Simulation summary

Within HSE, Na3TlCl6 (No. 5) is found to have a computed least direct gap of 3.87 eV, a computed band gap with spin-orbit coupling of 3.71 eV and a computed least direct gap with spin-orbit coupling of 3.86 eV.
ErAcNpO6 (No. 163) was studied in HSE (remark: 4f levels left out), where its computed least direct gap equals 3.96 eV.
Experiment gives GeS (Pnma) a smallest direct gap of 1.6 eV (single crystal, room-temperature absorption). Experiment gives GeS (orthorhombic) a band gap of 1.6 eV (indirect). Within HSE, GeS (Imm2) is found to have a computed least direct gap of 1.95 eV and a computed band gap with spin-orbit coupling of 0.87 eV.
Within HSE, Cs7(CN)Br6 (No. 8) is found to have a computed least direct gap of 5.72 eV.
As measured, LuN (Fm-3m) has a smallest direct gap of 1.55 eV (optical absorption edge) and a band gap of 1.6 eV (rock-salt). LuN (No. 225) was studied in HSE, where its computed least direct gap equals 1.58 eV and its computed band gap with spin-orbit coupling equals 0.81 eV.
Within r2SCAN+rVV10, C9H11ClFNPd (P-1) is found to have a computed least direct gap of 3.05 eV.
Within HSE, MnSbO2At (P21/m) is found to have a computed least direct gap of 2.37 eV and a computed band gap with spin-orbit coupling of 1.48 eV.
NaPaCl6 (No. 148) was studied in HSE, where its computed least direct gap equals 4.33 eV, its computed band gap with spin-orbit coupling equals 4.13 eV and its computed least direct gap with spin-orbit coupling equals 4.15 eV.
Gd11Ir3Br15 (P63/m) was studied in r2SCAN+rVV10, where its computed least direct gap equals 0.28 eV and its computed band gap with spin-orbit coupling equals 0.18 eV.
Sr2SeF2 (No. 139) was studied in HSE, where its computed least direct gap equals 4.23 eV and its computed band gap with spin-orbit coupling equals 4.07 eV.
K2PtCl6 (No. 87) was studied in HSE, where its computed least direct gap equals 3.08 eV, its computed band gap with spin-orbit coupling equals 2.98 eV and its computed least direct gap with spin-orbit coupling equals 2.98 eV.
Within HSE, Zn3GeTe2F6 (No. 5) is found to have a computed least direct gap of 2.98 eV, a computed band gap with spin-orbit coupling of 2.81 eV and a computed least direct gap with spin-orbit coupling of 2.81 eV.
BaGaF5 (C2/c) was studied in HSE, where its computed least direct gap equals 8.32 eV and its computed band gap with spin-orbit coupling equals 8.31 eV.
Within HSE, ZnAlIO6 (No. 163) is found to have a computed least direct gap of 4.23 eV and a computed band gap with spin-orbit coupling of 4.05 eV.
CeAg8Se6 (R-3) was studied in HSE, where its computed least direct gap equals 1.52 eV, its computed band gap with spin-orbit coupling equals 1.22 eV and its computed least direct gap with spin-orbit coupling equals 1.42 eV.
Within HSE, YbBe2AsP (P3m1) is found to have a computed least direct gap of 1.37 eV, a computed band gap with spin-orbit coupling of 0.44 eV and a computed least direct gap with spin-orbit coupling of 0.89 eV.
Within HSE, C8H4O4Zn (No. 14) is found to have a computed least direct gap of 4.76 eV and a computed band gap with spin-orbit coupling of 4.76 eV.
Within HSE, Rb4CuAgP2 (No. 12) is found to have a computed least direct gap of 1.83 eV and a computed band gap with spin-orbit coupling of 1.83 eV.
Within HSE, Na2LiRhH6 (P-3m1) is found to have a computed least direct gap of 4.21 eV and a computed band gap with spin-orbit coupling of 3.90 eV.
IrTa(PO4)3 (No. 1) was studied in HSE, where its computed least direct gap equals 1.69 eV.
When As2TeSe2 (amorphous) is measured, the optical gap is 1.0 eV (298 K, glass; edge at 15% transmission, 0.178 cm thick (absorption about 8 cm-1), optical transmission). Within HSE06+D3, As2TeSe2 (R-3m) is found to have a computed least direct gap of 0.41 eV, a computed band gap with spin-orbit coupling of 0.35 eV, a density of 6.30 g/cm³ and an energy above competing phases of 64 meV/atom.
SrLaMnTiO6 (No. 1) was studied in HSE, where its computed least direct gap equals 2.78 eV.
Rb2SnTe3 (No. 2) was studied in r2SCAN+rVV10, where its computed least direct gap equals 1.51 eV and its computed band gap with spin-orbit coupling equals 1.19 eV.
Within r2SCAN+rVV10, C11H13NO2 (No. 5) is found to have a computed least direct gap of 3.36 eV.